Calculated properties

At the DFT-r2SCAN level, BaPd₃Zn₉ (C2/m) shows a colour CIELAB (L*) of 84, a colour CIELAB (a*) of 1, a colour CIELAB (b*) of 7 and a colour CIELAB (C*) of 7.
At the DFT-r2SCAN level, Ba₂PtZrO₆ (Fm3̄m) (at 600 K) shows a frequency below which heat is carried (50%) of 74 cm-1 and a frequency below which heat is carried (90%) of 245 cm-1.
At the DFT-r2SCAN level, MgPd₂ (Pnma) shows a lattice constant a of 5.483 Å, a lattice constant b of 4.133 Å, a lattice constant c of 8.098 Å, a density of 8.584 g/cm³, a mean distance to the nearest neighbour of 2.672 Å and a shortest distance between two atoms of 2.667 Å. Measurements on it find a = 5.442, b = 4.167, c = 8.013 Å (powder X-ray diffraction, on the paper's own axes).
According to rSCAN, In₅P₂As₂Sb (R3m) has a calculated band gap of 0.00 eV.